Computed values

[a Pourbaix diagram (r2SCAN, with tabulated energies of ions and oxides)] YMnBi₂ in P4/nmm, no. 129, pH: 7: Gibbs free energy relative to the stable Pourbaix phases at 1.23 V and pH 7 = 4.54 eV atom⁻¹, proportion of atoms other than O and H forming aqueous or gaseous species at 1.23 V and pH 7 = 25 %, V(O-containing solid products)/V(parent) at pH 7, E = 1.23 V = 1.0
[a Pourbaix diagram (r2SCAN+rVV10, with tabulated energies of ions and oxides)] Hg2In8SnSe3S13 in R3m, pH: 7: Gibbs free energy relative to the stable Pourbaix phases at 1.23 V and pH 7 = 4.42 eV atom⁻¹, proportion of atoms other than O and H forming aqueous or gaseous species at 1.23 V and pH 7 = 67 %, V(O-containing solid products)/V(parent) at pH 7, E = 1.23 V = 0.8